{"formula": "ZnCdMg4Se6", "sg": "P2/m", "xc": "GGA-PBEsol", "bulk elastic modulus [GPa]": 68}
{"formula": "TaNa3F8", "sg": "C2/c", "case": "4 GPa", "xc": "r²SCAN", "V/N [Å^3/atom]": 11.3, "measured": "TaNa3F8 (C2/c) at ambient pressure: volume = 12.28 Å³/atom (153 K, diffraction)"}
{"formula": "CdAg2SiSe2S2", "sg": "C2", "xc": "HSE06+SOC", "intrinsic conductivity per unit relaxation time (σ/τ) along the best-conducting principal axis at T = 900 K [×10¹⁸ per Ω m s]": 0.00019, "undoped σ/τ along the second-best conducting axis at 900 K [×10¹⁸ per Ω m s]": 0.00018, "intrinsic conductivity per relaxation time σ/τ at 900 K along the least conductive axis [×10¹⁸ per Ω m s]": 0.00014}
{"formula": "orthorhombic Ru5Si3(010)/cubic hafnium nitride (100) junction", "xc": "r2SCAN+rVV10", "work of interfacial separation [J/m2]": 3.35, "shortest film–substrate distance [Å]": 2.07, "contact potential [eV]": 2.55}
{"formula": "BeNb2Ge", "sg": "P21/m", "xc": "r²SCAN", "unscreened Drude plasma energy [eV]": 3.56, "minimum principal-axis bare plasma energy ħω_p,min [eV]": 3.12, "energy of the lowest plasmon mode [eV]": 19.85, "solar absorptance of an opaque sample [%]": 45, "luminous transmittance of a 10 nm thick film [%]": 24, "bandwidth of hyperbolic dispersion [eV]": 0.00}
{"formula": "ZnY5Se4", "sg": "I4/m", "xc": "r²SCAN", "V/N [Å^3/atom]": 24.3}
{"formula": "CuRu2Hf3", "sg": "P4/mmm", "xc": "r²SCAN", "a [Å]": 3.212, "lattice constant c [Å]": 9.790, "density [g/cm^3]": 13.17, "average nearest-neighbor distance ⟨dNN⟩ [Å]": 2.792}
{"formula": "FeNiF4", "sg": "Pnc2", "xc": "r2SCAN+U", "V/N [Å^3/atom]": 11.6}
{"formula": "AuAgCa2P2", "sg": "P-6m2", "xc": "r²SCAN", "elastic tensor component C11 [GPa]": 166, "elastic tensor component C12 [GPa]": 80.3, "elastic tensor component C13 [GPa]": 30.7, "elastic tensor component C33 [GPa]": 91.6, "elastic tensor component C44 [GPa]": 31.0}
{"formula": "La2Gd2Cu2TiO10", "sg": "P21/c", "xc": "r2SCAN+U", "density [g/cm^3]": 7.19, "signed distance to the hull of all other phases (positive above) [meV atom⁻¹]": 8}
{"formula": "Bi2Cs3I6Cl3", "sg": "P-3m1", "xc": "r2SCAN+rVV10", "energy above the convex hull [meV atom⁻¹]": 14, "atomization energy per atom [eV atom⁻¹]": 2.76, "density [g/cm^3]": 4.80, "formation energy with SOC [eV atom⁻¹]": -1.275}
{"formula": "CaIn2Te4", "sg": "I422", "case": "-4.5% biaxial strain in the (001) plane, other dimensions held", "xc": "HSE", "electron effective mass m* [mₑ]": 0.25}